| compound | symmetry | system | lab value | method | remark | result |
|---|---|---|---|---|---|---|
| Ba2Pt4InSn3 | P-4m2 | - | - | r²SCAN | - | average Bader volume of Ba 25.4 Å3; average Bader volume of Pt 27.1 Å3; average Bader volume of In 20.1 Å3; average Bader volume of Sn 21.2 Å3 |
| Fm-3m BaO(100) on F-43m CdSe(100) | - | - | - | r2SCAN+rVV10 with HSE06 band edges | - | ΔEv (BaO relative to CdSe) -0.641 eV; ΔEc (BaO relative to CdSe) 1.20 eV |
| Al (110)/single-layer WSi2N4 | - | - | - | r2SCAN+rVV10 | - | unrelaxed separation energy per unit area 0.277 J/m^2; monolayer–substrate separation 3.47 Å; contact work function 4.05 eV; ΔE_vac on adding the sheet -0.355 eV |
| tetragonal SmSF (001) covered by cubic MgAl2O4 (100) | - | - | - | r2SCAN+rVV10 | - | minimum distance across the interface d_min 2.21 Å |
| Ba3WO6 | R-3 | - | - | r²SCAN | - | effective mass of conduction electrons within the a–b plane 1.1 m₀; effective mass of electrons along the crystallographic c axis 1.3 m₀ |
| Ra2HgSn | Pmma | - | - | r²SCAN | - | bulk modulus B 22 GPa |
| Ni5FeO4(BO3)2 | Pmc21 | - | - | HSE06 | - | calculated smallest direct band-gap energy Eg,dir 1.40 eV |
| UPb2 | Cmmm | (100) surface, 9.0-Å-thick slab | - | PBEsol | - | work function 3.9 eV |
| GdAlO3 | Imma | - | - | r2SCAN shifted to the HSE06 gap | - | static refractive index n(0) 1.97; optical permittivity ε_opt 3.90; RI at 589 nm 2.00; Δn(λ → ∞) 0.049; birefringence Δn at 589 nm 0.052; Abbe number Vd 53 |
| Sn5Ge8Si | Cm | Sb-for-Sn substitution (site 2 of 5), substitution level 1/15 | - | r2SCAN+SOC | doubtful: it includes the strain energy of another functional's geometry | substitution energy E_sub 0.6 eV |
| Hf3O3N2 | Cmc2_1 | p-type carriers | - | HSE06 with spin–orbit coupling | - | (PF/τ)_max (300 K) 15 ×10¹⁰ W/(m K² s); (PF/τ)_max (600 K) 22 ×10¹⁰ W/(m K² s); (PF/τ)_max (900 K) 23 ×10¹⁰ W/(m K² s) |
| YZrFe8B2 | P6/mmm | - | - | r²SCAN | - | unscreened intraband plasma energy 3.58 eV; minimum unscreened ħω_p over polarizations 3.08 eV; energy of the lowest plasmon mode 16.15 eV; plasmonic quality factor −ε1/ε2 at 633 nm 0.03; solar-weighted absorptance of an optically thick sample 40 %; visible transmittance T_vis at a film thickness of 10 nm 21 % |
| Mn2RuZnN | P4/mmm | - | - | r²SCAN | - | PDOS(EF) of manganese 3d orbitals per eV per atom of Mn 0.49; PDOS(EF) of ruthenium 4d orbitals per eV per atom of Ru 1.37; PDOS(EF) of zinc 3d orbitals per eV per atom of Zn 0.011; PDOS(EF) of nitrogen 2p orbitals per eV per atom of N 0.30 |
| orthorhombic SrSnO3 (010) covered by antiferroelectric PbZrO3 (001) | - | - | - | r2SCAN+rVV10 | - | work per unit area to separate the interface into two free surfaces 2.72 J/m^2; minimum distance across the interface d_min 2.09 Å; interface dipole Δ 1.76 eV |
| PdSnSe3 | C2/m | - | - | r2SCAN with spin–orbit coupling | The undoped crystal's own electrons and holes change the coefficient by 10 μV/K or more up to 10¹⁹ per cm³ at 900 K, and the second set's often at heavier doping and lower temperature too. Those values hang on the gap, and on giving electrons and holes the same relaxation time. r2SCAN usually makes a gap too narrow | conductivity-to-relaxation-time ratio (undoped, most conductive direction, 600 K) 0.0024 ×10¹⁸ per Ω m s; conductivity-to-relaxation-time ratio (undoped, most conductive direction, 900 K) 0.059 ×10¹⁸ per Ω m s; undoped conductivity-to-relaxation-time ratio in the second most conductive principal direction at 600 K 0.0022 ×10¹⁸ per Ω m s; undoped conductivity-to-relaxation-time ratio in the second most conductive principal direction at 900 K 0.057 ×10¹⁸ per Ω m s; undoped conductivity-to-relaxation-time ratio in the third most conductive principal direction at 600 K 0.0010 ×10¹⁸ per Ω m s; undoped conductivity-to-relaxation-time ratio in the third most conductive principal direction at 900 K 0.026 ×10¹⁸ per Ω m s |
| Cs2Zn2S3 | C2/m | - | - | HSE06 | - | calculated band gap 3.0 eV |
| hexagonal La (0001) covered by tetragonal Ti5Si4 (100) | - | - | - | r2SCAN+rVV10 | - | work per unit area to separate the interface into two free surfaces 2.83 J/m^2; minimum distance across the interface d_min 2.88 Å; Φ(Ti5Si4) − Φ(La) 0.54 eV |
| Ta2NbO7F | Cmmm | electrons | - | HSE06 with spin–orbit coupling | - | (PF/τ)_max (300 K) 11 ×10¹⁰ W/(m K² s); (PF/τ)_max (600 K) 29 ×10¹⁰ W/(m K² s); (PF/τ)_max (900 K) 46 ×10¹⁰ W/(m K² s) |
| Mg2Fe3Ge4 | Fmmm | - | - | r²SCAN | - | E_form 0.0 eV atom⁻¹ |
| Sc4W2Zn3C3 | C2/c | - | - | r²SCAN | - | principal EFG component Vzz at the W site 12.4 ×10²¹ V/m²; asymmetry parameter η of the W EFG tensor 0.09 |
| GdFe5P3 | Pnma | 155Gd Mössbauer spectrum | - | r²SCAN | - | gadolinium isomer shift δIS (rel. to source in SmPd3 matrix) 0.53 mm/s; Gd quadrupole coupling constant -1.38 mm/s; principal EFG component Vzz at the Gd site -3.14 ×10²¹ V/m²; asymmetry parameter η of the Gd EFG tensor 0.59 |
| TiZn5Sb | P4/mmm | - | - | r²SCAN | - | room-temperature resistivity 28 micro-ohm cm |
| BiMg2O2(PO4) | Cmcm | neutral Bi vacancy, in the bismuth-rich limit | - | r²SCAN | - | defect formation enthalpy ΔHf 6.9 eV |
| Zr5AlSn2 | I4/mcm | - | - | r²SCAN | - | ρλ figure of merit along the worst transport axis 33.7 ×10⁻¹⁶ Ω m²; spin polarization of the current 10 % |
| KBa2Bi3O9 | P-3m1 | - | - | r²SCAN | - | magnetic moment per atom 0.0 μ_B/atom |
| VFeNiAl | F-43m | - | - | r2SCAN with spin–orbit coupling | - | spin-only saturation magnetization μ₀M_s 0.49 T |
| Au8Ge3Bi3 | C2/m | - | - | r²SCAN | - | PDOS(EF) of gold 5d orbitals per eV per atom of Au 0.11; PDOS(EF) of germanium 4s orbitals per eV per atom of Ge 0.086; PDOS(EF) of germanium 4p orbitals per eV per atom of Ge 0.48; PDOS(EF) of bismuth 6s orbitals per eV per atom of Bi 0.023; PDOS(EF) of bismuth 6p orbitals per eV per atom of Bi 0.67 |
| Cs2TlCl5 | I4mm | - | Cs2TlCl5 (Pnma): volume = 32.49 Å³/atom (diffraction) | AM05 | - | cell volume per atom 39 Å³ per atom |
| NaTaOCl4 | C2 | - | - | HSE06 | - | calculated electronic band gap of a single layer 4.19 eV |
| ordered CaMgGe0.5Si0.5 | P4mm | - | - | r²SCAN | - | energy above the ground-state hull 24 meV atom⁻¹; cohesive energy per atom 3.25 eV atom⁻¹; mass per unit volume 2.71 g/cm3 |
| Sr2Au3Al4Ge | P-4m2 | - | - | r²SCAN | - | average Bader volume of Sr 18.7 Å3; average Bader volume of Au 35.2 Å3; average Bader volume of Al 10.4 Å3; average Bader volume of Ge 27.3 Å3 |
| Ba2CoPdO6 | C2/m | - | - | r2SCAN+U | has imaginary modes | softest phonon mode frequency (negative if unstable) -431 cm-1 |